Calculated properties

formula	symmetry	system	measured	method	remark	result
YZn2Ge	P4/mmm	-	-	DFT (r2SCAN)	-	Fermi-level density of states 0.26 per eV per atom
BaNi(SeO3)2	C2/c	-	-	r²SCAN+U shifted to the HSE06 gap	-	long-wavelength limit of the optical refractive index n_∞ 1.85; electronic dielectric constant 3.43; refractive index at a wavelength of 589 nm 1.90; Δn (long-wavelength limit) 0.074; birefringence at a wavelength of 589 nm 0.076; Abbe number V_d 26
Ag2 Ge1 Hg1 S1 Se3	Cm	-	-	r²SCAN+rVV10	-	principal EFG component V_zz at the Ag site -7.76 ×10²¹ V/m²; Ag-site field-gradient asymmetry parameter 0.52; principal EFG component V_zz at the Ge site -2.38 ×10²¹ V/m²; Ge-site field-gradient asymmetry parameter 0.42; Ge quadrupolar coupling magnitude 11.3 MHz; position of the highest-frequency peak in the germanium NQR spectrum 1.85 MHz
C18H18N2	P-1	-	-	r²SCAN+rVV10	-	per-atom electron population of the occupied C(2p) states 2.9; centre of gravity of the occupied C 2p states with respect to the top of the valence band -4.80 eV; per-atom electron population of the occupied H(1s) states 0.7; centre of gravity of the occupied H 1s states with respect to the top of the valence band -5.69 eV; per-atom electron population of the occupied N(2p) states 3.6; centre of gravity of the occupied N 2p states with respect to the top of the valence band -4.42 eV
La2WO6	P212121	-	-	DFT (r2SCAN)	-	electronic dielectric constant 4.41; ionic permittivity 17.4; index of refraction 2.10; optical anisotropy Δn 0.033; electronic zero-frequency reflectivity R(0) 0.126; electronic polarisability 17.0 Å³ per formula unit
MoP2	C2/m	at 9 GPa	-	DFT (r2SCAN)	without LO-TO splitting	highest phonon wavenumber at q = 0 (without LO–TO splitting) 508 cm^-1
Ca4 Ir1 O6	R-3c	oxygen vacancy migration, path: the easiest	-	r²SCAN on a learned potential's paths	-	activation energy for migration 1.20 eV
Ir1 Nd1 Si3	I4mm	-	-	DFT (r2SCAN)	-	imaginary part of the interband dielectric function at 0.5 eV 29; imaginary part of the interband dielectric function at 0.75 eV 29; imaginary part of the interband dielectric function at 1 eV 32; imaginary part of the interband dielectric function at 1.25 eV 22; imaginary part of the interband dielectric function at 1.5 eV 27; imaginary part of the interband dielectric function at 2 eV 24
cubic rubidium cadmium fluoride	Pm-3m	p-type carriers	-	HSE06+SOC	-	Seebeck coefficient (1e+18 cm⁻³ doping, 600 K) 751 μV/K; Seebeck coefficient (1e+19 cm⁻³ doping, 600 K) 552 μV/K; Seebeck coefficient (1e+20 cm⁻³ doping, 600 K) 354 μV/K; Seebeck coefficient (1e+21 cm⁻³ doping, 600 K) 156 μV/K
monoclinic zirconia	P21/c	arsenic-for-oxygen substitution (As_{O}), reduced coordinates (0.43, 0.17, 0.66), position 4e	-	r²SCAN with HSE06 band edges	further charges may be stable	emission bandwidth at 300 K for hole capture by a center of charge -1 0.61 eV
Ga2Te5	I4/m	F on Te's site, site 8h at 0.19 0.33 0	-	r²SCAN+rVV10 with HSE06 band edges	further charges may be stable	(+1/−1) charge transition level above the VBM 1.01 eV; (+1/−1) charge transition level below the CBM 0.50 eV
Ag1 Ga1 Mg2 Te4	I-42m	-	-	DFT (r2SCAN)	-	shear modulus 15 GPa; E 40 GPa
Ga2 Ni1 Tb1	Cmcm	-	-	DFT (r2SCAN)	-	Tb rms displacement from equilibrium along a, ⟨u_a²⟩^(1/2), at 298 K 0.083 angstrom; rms displacement of Tb along the b axis at 298 K 0.078 angstrom; u_rms of Tb along c at 298 K 0.079 angstrom; Ni rms displacement from equilibrium along a, ⟨u_a²⟩^(1/2), at 298 K 0.074 angstrom; rms displacement of Ni along the b axis at 298 K 0.084 angstrom; u_rms of Ni along c at 298 K 0.084 angstrom
C1 Co1 Y2 Zn1	P4/mmm	-	-	PBEsol+DMFT	-	largest screened d-shell local moment in the paramagnetic phase 0.169 μ_B; max. d-shell μ_inst 1.482 μ_B; effective mass enhancement 1.143
Al1 P1 Se1	C2/m	-	-	r²SCAN+rVV10	-	in-plane conduction-band effective mass 0.23 m0; m*_DOS (electrons) 0.86 m0; effective density of states in the conduction band at 300 K 2e+19 cm⁻³; CB1–CB2 separation 1.22 eV; effective hole mass 0.96 m0; intralayer hole effective mass 0.75 m0
ytterbium phosphate (YbPO4)	I41/amd	at T = 300 K	thermal conductivity = 11.71 W/(m K) (polycrystal, 98% dense, 293 K, from thermal diffusivity and specific heat)	DFT (r2SCAN)	-	phonon thermal conductivity (κ_ph) 13 W/(m K); monoisotopic lattice thermal conductivity 13 W/(m K); lattice contribution to the thermal conductivity with 100 nm grains 7.3 W/(m K); lattice contribution to the thermal diffusivity 5.3 mm²/s; ρc_v 2.39 MJ/(m³ K); specific-heat-weighted anharmonic phonon linewidth in percent of frequency 1.3
InGa3PSb3	P3m1	-1% uniaxial strain along [0001]	-	DFT (r2SCAN)	-	minimum optical phonon frequency ω_min at the Γ point (imaginary modes negative) 30.82 cm^-1
LiBaNb2O6F	I-4m2	-	-	DFT (r2SCAN)	-	energy above the ground-state hull 46 meV per atom; cohesive energy of the solid 6.21 eV atom⁻¹; density ρ 4.78 g/cc
calcium pyrotantalate (Ca2Ta2O7)	Fd-3m	(110) slab, terminated by half a layer of O over half a layer of CaTa, half a layer of O and CaTaO3, from the bulk band edges	-	hybrid DFT (HSE06)	-	E_vac − E_VBM 6.21 eV
Co2 Li1 O4	C2/c	-	-	r²SCAN+U	-	elastic stiffness constant C44 101 GPa; elastic stiffness constant C55 98.1 GPa; elastic stiffness constant C66 99.1 GPa; elastic stiffness constant C15 2.8 GPa; elastic stiffness constant C25 -2.2 GPa; elastic stiffness constant C35 6.0 GPa
magnesium hexafluorotitanate (MgTiF6)	R-3	-	-	DFT (r2SCAN)	-	m*_DOS (electrons) 48 m0; effective density of states in the conduction band at 300 K 8.4e+21 cm⁻³; CB1–CB2 separation 0.00 eV; effective hole mass 7.2 m0; valence-band density-of-states effective mass 15 m0; hole effective density of states (Nv) at 300 K 1.4e+21 cm⁻³
Cu1 Si1 Y2	P21/m	-	-	DFT (r2SCAN)	metallic, and in good metals electrons carry most of the heat	ratio of bulk to shear moduli (K/G) 1.73; longitudinal wave velocity 5.26 km/s; speed of sound (transverse waves) 3.01 km/s; mean sound velocity v_m 3.34 km/s; θ_D 355 K; amorphous limit of the lattice thermal conductivity 0.80 W/(m K)
cubic CuCl (100)/orthorhombic SrBi2Ta2O9 (100) heterojunction	-	-	-	r²SCAN+rVV10 with HSE06 band edges	-	valence band lineup (film measured from the substrate) 2.73 eV; conduction band lineup (film measured from the substrate) 1.36 eV
C7H8N6O2S	P-1	-	-	DFT (r2SCAN)	-	r2SCAN band gap without spin-orbit coupling 1.98 eV